Calculated properties

Calculations on interstitial O in M'-LuTaO4 (P2/c) with r²SCAN with HSE06 band edges yield a number of singly occupied orbitals in the +2 charge state of 0.00, a number of singly occupied orbitals in the +1 charge state of 1, a number of singly occupied orbitals in the 0 charge state of 0.00 and a number of singly occupied orbitals in the -2 charge state of 0.00. Calculations on trigonal Ba$_{3}$Au$_{2}$Zn$_{2}$P$_{4}$ (barium gold zinc phosphide) (P$\bar{3}$m1, #164) (4 GPa) with r²SCAN yield a cell parameter a of 4.246 Å, a c lattice constant of 16.22 Å, a crystal density of 6.954 g/cm3, a mean NN distance of 2.659 Å, a shortest bond length from Ba to its first coordination sphere of 3.174 Å and a longest Ba–X distance (X = first-shell neighbor) of 3.605 Å. Calculations on the (001) facet of tetragonal intermetallic Zr$_{3}$AuIn$_{2}$ (P4/mmm, #123) (outermost layer Zr, subsurface In, Zr and Au and, on the other side, outermost layer In, subsurface Zr and Au) with r²SCAN yield a surface energy γ̄ (mean of top and bottom surfaces) of 1.86 J m⁻² and an average tensile surface stress (τ$_{11}$ + τ$_{22}$)/2 of 0.7 N/m. Calculations on tetragonal Ca$_{2}$FeNi$_{3}$P$_{4}$ (calcium iron nickel phosphide) (P$\bar{4}$m2, #115) with PBEsol (remark: not the ground state) yield a formation energy of -0.87 eV per atom. Calculations on triclinic GdPSe$_{2}$S$_{2}$ (P$\bar{1}$, #2) with r²SCAN+rVV10 yield a Gd 5d PDOS per atom integrated over occupied states of 1.8, a Gd 4f PDOS per atom integrated over occupied states of 7.1, a Gd 4f-band center vs. VBM (occupied states) of -4.52 eV, a P 3p PDOS per atom integrated over occupied states of 2.9, a Se 4p PDOS per atom integrated over occupied states of 4.4 and a Se 4p-band center vs. VBM (occupied states) of -2.00 eV. With HSE06, we obtain for tetragonal CaFeNiAs$_{2}$ (calcium iron nickel arsenide) (I$\bar{4}$m2, #119) (remark: not the ground state) a net magnetization of 0.59 Bohr magnetons per atom. Experimentally, CaFeNiAs2 (alloy, I4/mmm) has a saturation moment per atom of 0.04 μB (1.8 K, SQUID magnetization isotherm). With r²SCAN, we obtain for CsIr4Al2As2 (P4/mmm) a mean atomic volume of 19.4 Å^3/atom. Calculations on L12 PdCu3 (Pm-3m) (-2% uniaxial strain along [001]) with vdW-DF yield a density of electronic states g(E) within roughly 0.2 eV on either side of the Fermi level of 0.347 states/eV per atom and an average v$_{F}$ of 7.553 10⁵ m/s. With GW (G₀W₀@r²SCAN), we obtain for monoclinic BaSrSiSe$_{4}$ (P2$_{1}$/m, #11) a calculated E$_{g}$ of 3.94 eV. Calculations on rhombohedral CsLi$_{6}$BiO$_{6}$ (cesium lithium bismuth oxide) (R$\bar{3}$m, #166) with r²SCAN shifted to the HSE06 gap yield a refractive index at 589 nm (E ⊥ c) of 1.98 and a RI at 589 nm (along c) of 1.90. With r²SCAN, we obtain for orthorhombic intermetallic BaAg$_{3}$ (Pmmn, #59) an EFG tensor eigenvalue V$_{zz}$ for Ba of -6.16 ×10²¹ V/m², an asymmetry parameter η of the Ba EFG tensor of 0.51, an unsigned quadrupole coupling constant (QCC) of Ba of 35.1 MHz and a position of the highest-frequency peak in the barium NQR spectrum of 18.3 MHz. With SevenNet-l3i5 (machine-learned potential), we obtain for orthorhombic Cd$_{2}$AlNO$_{2}$ (Cmc2$_{1}$, #36) a lowest zone-center optical phonon frequency (negative if imaginary) of 72.67 cm⁻¹. Calculations on the (001) facet of orthorhombic intermetallic PrNi (Cmcm, #63) (outermost layer PrNi, subsurface PrNi) with r²SCAN yield a surface energy γ of 1.11 J m⁻². With r²SCAN+rVV10 and HSE06, we obtain for tetragonal Cu$_{2}$RuO$_{5}$ (copper ruthenium oxide) (P4mm, #99) a low-frequency dielectric constant of 4.6. Calculations on B19 VPt (Pmma) (at 600 K) with r²SCAN yield a Λ$_{median}$ of heat-carrying phonons of 18 nm, a κ-weighted median phonon speed of 2.5 km/s and a median relaxation time of heat-carrying phonons of 7.4 ps. Calculations on trigonal BaPtSeO$_{6}$ (P312, #149) with r²SCAN yield a pressure coefficient of the band gap dE_g/dP of 32.1 meV/GPa, a calculated bandgap volume deformation potential α$_{V}$ of -3.42 eV, a calculated dE_g^dir/d ln V of -3.70 eV and a B of 106 GPa.